{"compound": "Fe4Ni3Pt", "space_group": "Pmma", "method": "r2SCAN", "μ_0M_s [T]": 1.72, "spin polarisation P(E_F) [%]": -57}
{"compound": "2H-CuInO2", "space_group": "P63/mmc", "system": "electrons", "method": "HSE06+SOC", "Seebeck coefficient at 300 K and a carrier concentration of 1e+18 cm⁻³ [μV/K]": -392, "Seebeck coefficient at 300 K and a carrier concentration of 1e+19 cm⁻³ [μV/K]": -202, "Seebeck coefficient at 300 K and a carrier concentration of 1e+20 cm⁻³ [μV/K]": -66}
{"compound": "trigonal K2GeF6", "system": "As_Ge center", "method": "r²SCAN with HSE06 band edges", "remark": "further charges may be stable", "full width at half maximum of the emission band at 300 K for hole capture at charge -1 [eV]": 0.87}
{"compound": "Ti2PdZn8", "space_group": "#12", "method": "r2SCAN", "elastic constant C46 [GPa]": 2.6}
{"compound": "Na3AuO2", "space_group": "#136", "system": "T = 300 K", "method": "r2SCAN", "phononic part of the thermal conductivity for heat flow along the crystallographic a axis [W/(m K)]": 2.8, "κ_ph ∥ b [W/(m K)]": 2.8, "lattice thermal conductivity κ_l in the c direction [W/(m K)]": 3.4}
{"compound": "Ba2BiO4", "space_group": "#5", "method": "r2SCAN", "calculated E_g [eV]": 0.28}
{"compound": "Ag3Hg2In3Te8", "space_group": "#81", "method": "HSE06+SOC", "intrinsic electron or hole concentration at 300 K [per cm³]": 1.7e+14, "intrinsic electron or hole concentration at 600 K [per cm³]": 5.9e+16, "intrinsic electron or hole concentration at 900 K [per cm³]": 5.9e+17}
{"compound": "AcRh2Al5", "space_group": "#71", "method": "r2SCAN", "formation energy per atom [eV atom⁻¹]": -0.82}
{"compound": "Ni4Sn3Sb", "space_group": "#15", "method": "SevenNet-l3i5 (machine-learned potential)", "formation energy per atom [eV atom⁻¹]": -0.26}
{"compound": "Ga3Al2N3P2", "space_group": "#160", "system": "(11-20)-oriented surface, 5.1 Å thick layer", "method": "PBEsol", "calculated min. direct gap [eV]": 0.787}
{"compound": "FeSi-type PdAl", "method": "r2SCAN", "mass density [g/cm^3]": 7.70, "decomposition energy ΔE_d (compound minus competing phases) [meV atom⁻¹]": -92, "cohesive energy E_c [eV atom⁻¹]": 4.77, "DOS at the Fermi level [per eV per atom]": 0.25, "experimental value": "PdAl (rhombohedral, R-3): density = 7.75 g/cm³ (298 K, X-ray density, X-ray diffraction)"}
{"compound": "La2TaVN5", "space_group": "#4", "method": "HSE06", "largest sphere-integrated V moment magnitude [μB]": 0.63}
{"compound": "TiTa2Nb2", "space_group": "#139", "method": "PBEsol", "incompressibility [GPa]": 173}
{"compound": "BaRu4Sn6", "space_group": "#121", "method": "r2SCAN", "incompressibility [GPa]": 113}
{"compound": "KBaNbSe4", "space_group": "#11", "method": "r²SCAN+SOC", "valence-band spin splitting [meV]": 0.00, "VB spin-splitting coefficient α [eV Å]": 0.00, "spin-orbit-induced spin splitting in the conduction band [meV]": 0.00, "linear spin-splitting coefficient of the conduction band [eV Å]": 0.00}
{"compound": "NaMgPSO3·9H2O", "space_group": "#4", "method": "r²SCAN+rVV10 shifted to the HSE06 gap", "lowest photon energy with direct absorption coefficient α_dir ≥ 1 μm⁻¹ [eV]": 5.89, "calculated offset of the absorption onset above the band gap [eV]": 0.22, "lowest photon energy with direct absorption coefficient α_dir ≥ 10 μm⁻¹ [eV]": 7.20, "absorption coefficient at 589 nm from direct transitions [per μm]": 0.00, "theoretical maximum power conversion efficiency of a 0.5 μm thick solar cell from direct absorption [%]": 0.0}
{"compound": "Pb2Hg2S3Se", "space_group": "#166", "method": "WC", "density of electronic states g(E) within roughly 0.2 eV on either side of the Fermi level [states/eV per atom]": 0.103}
{"compound": "TaSiAs", "space_group": "#129", "method": "r²SCAN with the coupling to phonons", "r2SCAN Sommerfeld coefficient [mJ/(mol K²)]": 2.08}
{"compound": "tetragonal U3Si", "method": "r2SCAN", "mean Bader atomic volume of uranium [Å3]": 19.6, "mean Bader atomic volume of silicon [Å3]": 17.6}
{"compound": "Y2In3Sn3", "space_group": "#47", "method": "r2SCAN", "rigidity modulus [GPa]": 19.2, "tensile modulus [GPa]": 52.2, "Poisson ratio": 0.36, "mass density [g/cm^3]": 7.21, "K [GPa]": 62.0, "universal anisotropy": 0.43}
{"compound": "2H-BaNiO3", "space_group": "P63/mmc", "method": "HSE06", "lattice constant a [angstrom]": 5.645, "cell parameter along the c axis [angstrom]": 4.775, "mass density [g/cm^3]": 6.150, "average nearest-neighbor distance [angstrom]": 2.050, "minimum nearest-neighbour distance [angstrom]": 1.855, "experimental value": "a = 5.64, c = 4.81 Å (2H hexagonal perovskite, powder, 300 K, XRD)"}
{"compound": "NaTi2SnB3", "space_group": "P-3m1", "method": "r2SCAN", "net magnetization [μB/atom]": 0.00}
{"compound": "delafossite CuFeO2", "system": "start: r²SCAN", "method": "G0W0@r²SCAN", "spin splitting of the conduction band edge (r2SCAN+G0W0) [eV]": 0.00, "energy separation between the spin-up and spin-down valence band maxima in single-shot GW starting from r2SCAN [eV]": 0.00}
{"compound": "Mg4ZnO5", "space_group": "#12", "system": "excess electron self-trapped as a small polaron", "method": "r2SCAN", "remark": "no self-trapped carrier was found", "polaron stabilization energy [eV]": 0.00}
{"compound": "TbNiSb(110)/GaSb(110) heterostructure", "method": "r²SCAN+rVV10 with HSE06 band edges", "remark": "4f levels left out", "VBO (TbNiSb relative to GaSb) [eV]": 0.28, "CBO (TbNiSb relative to GaSb) [eV]": 0.11}
{"compound": "CsLiPuCl5", "space_group": "C2/c", "method": "HSE06", "calculated smallest valence-to-conduction band separation at the same k-point [eV]": 3.46}
{"compound": "CaCu2S2", "space_group": "#164", "system": "(10-11)-oriented surface, outermost layer Cu, subsurface S", "method": "r2SCAN", "directionally averaged tensile surface stress [N/m]": 0.4}
{"compound": "Ba2Ag4ZnGa3", "space_group": "#115", "method": "r2SCAN", "Ba 5d projected DOS at the Fermi level (states/eV per Ba atom)": 0.94, "Ag 4d projected DOS at the Fermi level (states/eV per Ag atom)": 0.084, "Zn 3d projected DOS at the Fermi level (states/eV per Zn atom)": 0.008, "Ga 4s projected DOS at the Fermi level (states/eV per Ga atom)": 0.065, "Ga 4p projected DOS at the Fermi level (states/eV per Ga atom)": 1.16}
{"compound": "Nb2Co21B6", "space_group": "#225", "method": "r²SCAN+SOC", "magnetic polarization J (spin only) [T]": 1.02}
{"compound": "V3Mo2Ru", "space_group": "#123", "method": "r2SCAN", "remark": "metallic, and in good metals electrons carry most of the heat", "electronic thermal conductivity κ_e at 300 K estimated using the Wiedemann-Franz law [W/(m K)]": 69, "K/G": 2.94, "compressional wave velocity [km/s]": 6.42, "transverse speed of sound [km/s]": 3.11, "average sound velocity [km/s]": 3.49, "Debye characteristic temperature [K]": 431, "κ_ph,min [W/(m K)]": 1.2}
{"compound": "AlV(BO3)2", "space_group": "R-3", "method": "r²SCAN+U", "incompressibility [GPa]": 216}
{"compound": "C18H15Cl3PSb", "space_group": "#2", "method": "r²SCAN+rVV10", "electron DOS mass m_de [m_e]": 3.8, "electron effective density of states (Nc) at 300 K [per cm³]": 1.8e+20, "spacing of the two lowest CBs [eV]": 0.06, "hole effective mass m_h* [m_e]": 4.1, "m_h* (DOS) [m_e]": 4.7, "valence-band effective DOS at 300 K [per cm³]": 2.6e+20}